First-principles data

[r2SCAN+rVV10] C₆H₁₃HgNO₂Se in No. 4: n(C 2p) per atom summed over filled states = 2.9, C 2p-band center vs. VBM (occupied states) = -5.31 eV, n(O 2p) per atom summed over filled states = 4.7, O 2p-band center vs. VBM (occupied states) = -3.88 eV, n(Se 4p) per atom summed over filled states = 4.0, Se 4p-band center vs. VBM (occupied states) = -1.85 eV
[r2SCAN with HSE06's shift] a-(SiO₂)₀.₅₅₁(B₂O₃)₀.₂₄₆(Al₂O₃)₀.₂₀₃ (remark: a learned potential made the glass): calculated Tauc bandgap Eg = 6.945 eV, refractive index at a wavelength of 633 nm = 1.484
[r2SCANh] AgBO₄Zn₂ in No. 7: total magnetic moment per atom = 0.00 μ_B/atom
[r2SCAN+rVV10] CLaMn in No. 129: plasma frequency = 3.19 eV, RMS Fermi velocity = 3.19 ×10⁵ m/s, ρ0λ product = 16.5 ×10⁻¹⁶ Ω m², lowest plasma frequency ωp = 2.42 eV, largest principal plasma frequency = 3.51 eV, resistivity–mean free path product along the best axis = 13.8 ×10⁻¹⁶ Ω m²
[DFT-r2SCAN] Ni₃SiY in No. 99 (remark: metallic, and in good metals electrons carry most of the heat): B/G ratio = 2.35, vl = 5.83 km s⁻¹, transverse sound velocity = 3.04 km s⁻¹, mean sound velocity vm = 3.40 km s⁻¹, Debye temperature = 415 K, minimum lattice contribution to the thermal conductivity = 1.1 W/(m·K)
[DFT-HSE06] N₅OPSi₃ in No. 1: calculated smallest direct gap = 6.02 eV
[r2SCAN+rVV10] a-Sb₄₄Se₅₆ (remark: a learned potential made the glass): average Born effective charge of Sb = 2.80 e, average Born effective charge of Se = -2.20 e
[DFT-r2SCAN] YPd5Si2 in Immm: plasma frequency = 3.77 eV, RMS Fermi velocity = 4.89 ×10⁵ m/s, ρ0λ product = 18.4 ×10⁻¹⁶ Ω m², lowest plasma frequency ωp = 3.16 eV, largest principal plasma frequency = 4.24 eV, resistivity–mean free path product along the best axis = 14.6 ×10⁻¹⁶ Ω m²
[DFT-r2SCAN] AgF₆Os in No. 148: electron effective mass in the ab plane = 17 m0, electron m* (∥ c) = 30 m0
[DFT-PBEsol] Y10Ga3Bi3 in P-62m, Zr substituting for Y (next to 3 Bi, 2 Ga and 10 Y), 1 in 20: electronic DOS in a window of about ±0.4 eV centered on the Fermi energy = 0.792 states/eV per atom
[DFT-r2SCAN] O₆SbTlU in No. 74: absolute value of the nuclear quadrupole coupling constant of antimony = 32.6 MHz, highest pure quadrupole resonance frequency of antimony = 8.94 MHz
[r2SCAN + SOC] Ti3In in Pm-3m: mL(Ti) with spins along the a direction = -0.015 Bohr magnetons
[DFT-HSE06] indium orthotantalate (InTaO₄) in No. 65: calculated smallest direct gap = 4.14 eV, calculated SOC-corrected band gap = 4.15 eV, calculated direct band gap with SOC = 4.15 eV
[r2SCAN+rVV10] B3 magnesium selenide, small electron polaron (remark: no self-trapped carrier was found): E_trap = 0.00 eV
[r2SCAN + SOC] BaRh₂Si₉ in No. 15 (remark: The undoped crystal's own electrons and holes change the coefficient by 10 μV/K or more up to 10¹⁹ per cm³ at 300 K, up to 10²⁰ at 600 K and up to 10²⁰ at 900 K, and the second set's often at heavier doping and lower temperature too. Those values hang on the gap, and on giving electrons and holes the same relaxation time. HSE06 gives these bands a gap of 0.33 eV): intrinsic thermopower along the most conductive direction at 300 K = 271 uV/K, intrinsic thermopower along the most conductive direction at 600 K = 246 uV/K, intrinsic thermopower along the most conductive direction at 900 K = 225 uV/K, zero-doping Seebeck coefficient at 300 K in the second most conductive principal direction = -215 uV/K, zero-doping Seebeck coefficient at 600 K in the second most conductive principal direction = -165 uV/K, zero-doping Seebeck coefficient at 900 K in the second most conductive principal direction = -128 uV/K
[r2SCAN+rVV10 with HSE06 band edges] R-3m CdCN2(11-20) on Pbcm CaNb2O4(010): hole barrier from CdCN₂ into CaNb₂O₄ = -2.08 eV, electron barrier from CaNb₂O₄ into CdCN₂ = -0.58 eV
[HISS] DyRbSe₂ in No. 166: total magnetic moment per atom = 1.25 μ_B/atom
[GW (G0W0 from HSE06)] CdCu₂SeSnTe₃ in No. 8: quasiparticle renormalization factor Z at the CBM = 0.77
[DFT-r2SCAN] F₈H₂PdRb in No. 2: calculated smallest direct gap = 0.27 eV
[DFT-r2SCAN] Cu₂P₃Y₂ in No. 12: electronic DOS at the Fermi energy = 0.046 per eV per atom
[r2SCAN shifted to the HSE06 gap] I₂O₄Pb₃Te in No. 38: index of refraction along a at a wavelength of 589 nm = 2.65, real part of the refractive index for E ∥ b at 589 nm = 2.64, refractive index nc at 589 nm = 2.49
[DFT-r2SCAN] CaTi2O4-type magnesium aluminium oxide, +1% [001] uniaxial strain: lattice parameter along the a axis = 2.771 Å, cell length b = 9.146 Å, unit-cell parameter c = 9.466 Å, crystallographic density Dx = 3.939 g/cm³, average nearest-neighbour interatomic distance = 1.902 Å, min. Mg–1NN distance = 2.018 Å; vs expt.: MgAl2O4 (Cmcm): a = 2.798, b = 9.253, c = 9.446 Å (single crystal, single-crystal X-ray diffraction, on the paper's own axes); unstrained MgAl2O4 (Fd-3m): density 3.58 g/cm³ (293 K)
[r2SCAN+U] MnAlSnO5 in Pnnm: maximum local magnetic moment = 3.40 Bohr magnetons, magnetic polarization J = 0.00 T, E(lowest non-FM order) − E(FM) = -30 meV per magnetic atom
[DFT-r2SCAN] CaIn4Sn in Cmcm: R at λ = 450 nm = 80 %, R at λ = 550 nm = 82 %, R at λ = 633 nm = 83 %, R at λ = 650 nm = 83 %